First-principles data

According to r²SCAN+rVV10, AlSe (space group P-6m2) (at 300 K) has a frequency below which heat is carried in 100 nm grains (50%) of 84 cm-1 and a frequency below which heat is carried in 100 nm grains (90%) of 121 cm-1.
According to r²SCAN, the point defect V_Nb^{0} in TiNb2C2 (space group C2/c) (4e site (0, 0.43, 0.25), under Nb-rich conditions) has a unrelaxed formation energy of 4.95 eV and a change of net moment of 0.0 μB.
According to r²SCAN+rVV10, Ge49Sb15S36 glass (remark: a learned potential made the glass) has a density of 4.381 g/cm³, a Young's modulus of 42.793 GPa, a mean coordination of 3.127, a mean bond length of 2.465 Å and a formation energy of -0.060 eV/atom.
At the r²SCAN+rVV10 level, Sr2CaP2 (space group Cmc2_1) shows a bulk modulus of 41 GPa.
At the r²SCAN+rVV10 level, MgHgSn2As4 (space group I-4) (T = 600 K) shows a median free path (heat carriers) of 25 nm, a median speed (heat carriers) of 1.6 km/s and a median lifetime (heat carriers) of 17 ps.
According to r²SCAN, the (110) surface of ScV2Ga4 (space group I4/mmm) (ending in ScGa2 over Ga and, on the other side, ending in Ga over 2 V) has a mean surface energy of 1.61 J/m² and a mean tensile surface stress averaged over directions of 2.0 N/m.
According to r²SCAN, Y3MgIr8 (space group R3m) has an absorption of a small sphere in water (400 to 700 nm) of 12 μm²/μm³ and an absorption of a small sphere in water (700 to 1350 nm) of 3.0 μm²/μm³.
According to G₀W₀@HSE06, antiperovskite Ca3SnO (space group Pm-3m) (start: HSE06) has a least direct gap by G0W0 from HSE06 of 0.68 eV and an excess of the least direct gap over the band gap by G0W0 from HSE06 of 0.00 eV.
At the r²SCAN+D4 level, hexagonal MnPtGa shows a lattice constant a of 4.314 Å and a lattice constant c of 5.548 Å. As measured, it has a = 4.331, c = 5.574 Å (300 K, neutron powder diffraction).
At the r²SCAN level, CaY2Ga9 (space group P4/mmm) shows a plasma frequency of 6.63 eV, a rms Fermi velocity of 8.90 ×10⁵ m/s, a resistivity times mean free path of 10.7 ×10⁻¹⁶ Ω m², a lowest plasma frequency of 6.63 eV, a highest plasma frequency of 6.64 eV and a resistivity times mean free path along best axis of 10.7 ×10⁻¹⁶ Ω m².
According to r²SCAN+rVV10 with HSE06 band edges, O on Bi's site in Ba2MgBi2 (space group Cmc21) (site 4a at 0 0.17 0.73) has a transition level above valence band (+1/0) of 0.45 eV and a transition level below conduction band (+1/0) of 0.50 eV.
At the r²SCAN level, a film of ScSe on SiGe(110) shows an interface energy of 0.45 J/m².
At the r²SCAN+rVV10 level, Rb3Tl2NpSe6 (space group C2/m) shows a magnetic moment of 0.27 μB per atom.
At the r²SCAN+U level, CrSnO4 (space group P2_1/c) (T = 300 K) shows a frequency below which heat is carried in 100 nm grains (50%) of 111 cm-1 and a frequency below which heat is carried in 100 nm grains (90%) of 290 cm-1.
According to r²SCAN, MgNi2Cu3 (space group P6/mmm) has a field gradient Vzz (Mg) of 2.09 ×10²¹ V/m², a field gradient's asymmetry (Mg) of 0.00, a quadrupole coupling size (Mg) of 10.1 MHz, a highest NQR line (Mg) of 3.02 MHz, a field gradient Vzz (Ni) of -0.41 ×10²¹ V/m² and a field gradient's asymmetry (Ni) of 0.00.
At the r²SCAN level, YbRu3B2 (space group P6/mmm) shows a plasma frequency of 4.11 eV, a rms Fermi velocity of 3.02 ×10⁵ m/s, a resistivity times mean free path of 10.4 ×10⁻¹⁶ Ω m², a lowest plasma frequency of 3.82 eV, a highest plasma frequency of 4.64 eV and a resistivity times mean free path along best axis of 9.27 ×10⁻¹⁶ Ω m².
According to r²SCAN+U+rVV10, RbMnSbI6 (space group P312) has a magnetic moment of 0.00 μB per atom.
According to r²SCAN+rVV10, FrCuPaS3 (space group Cmcm) has an electron density of states mass of 12 m_e, an effective density of conduction states at 300 K of 1e+21 per cm³, a distance to the next conduction band of its spin of 0.00 eV, a hole mass of 37 m_e, a hole density of states mass of 22 m_e and an effective density of valence states at 300 K of 2.5e+21 per cm³.
At the PBEsol level, AgAl7 (space group Cmmm) (remark: without LO-TO splitting) shows a highest zone-center phonon of 324 cm⁻¹.
According to r²SCAN+rVV10, PdTeO3 (space group P2_1/m) has a bulk over shear modulus of 2.15, a longitudinal sound speed of 3.30 km/s, a transverse sound speed of 1.77 km/s, a mean sound speed of 1.97 km/s, a Debye temperature of 238 K and a minimum lattice thermal conductivity of 0.62 W/(m K).
At the HSE06 level, Ca2GaSn (space group P4/mmm) shows a formation energy of -0.50 eV per atom.
According to r²SCAN+rVV10, P63mc BeO(11-20) on F-43m YPtSb(110) has a work of separation of 0.64 J/m², a shortest distance across of 2.54 Å and an interface dipole of -0.33 eV.
At the r²SCAN+rVV10, against HSE06's band edges level, the point defect H_i in 3R-MoSe2 (space group R3m) shows a defect's deepest level, from the nearer band edge of 0.35 eV, a defect's donor level, below the conduction-band bottom of 0.35 eV and a formation energy of interstitial H⁺ at the valence-band top of 0.96 eV.
At the r²SCAN+rVV10 level, K6OI2Cl2 (space group C2/m) shows an electron density of states mass of 0.51 m_e, an effective density of conduction states at 300 K of 9.2e+18 per cm³, a distance to the next conduction band of 1.68 eV, a hole density of states mass of 33 m_e, an effective density of valence states at 300 K of 4.8e+21 per cm³ and a distance to the next valence band of 0.02 eV.